compound, source, unit cell volume
"GdVO4 (I41/amd, 24 atoms per cell, powder XRD)", lab-measured, "326.3 Å³, or 13.60 Å³ per atom"
"C10H6Br6CuN2 (P-1, Z = 1, 295 K, diffraction)", lab-measured, "407.6 Å³, or 16.30 Å³ per atom"
"Cu2ZnSnS4 (I-4, Z = 2)", lab-measured, "323.8 Å³, or 20.23 Å³ per atom"
"La4Te3N2 (Pnma, Z = 4, single crystal, single-crystal X-ray diffraction)", lab-measured, "1026 Å³, or 28.50 Å³ per atom"
"CeSiRu (P4/nmm, Z = 2, polycrystal, X-ray powder diffraction)", lab-measured, "122.9 Å³, or 20.49 Å³ per atom"
"NaMnH2C3O7 (P21/c, Z = 4, 130 K, diffraction)", lab-measured, "660.6 Å³, or 11.80 Å³ per atom"
"Gd2Cl3 (C2/m, Z = 4, diffraction)", lab-measured, "534.7 Å³, or 26.74 Å³ per atom"
"C3O6N8 (P21212, 68 atoms per cell, 130 K, diffraction)", lab-measured, "838.2 Å³, or 12.33 Å³ per atom"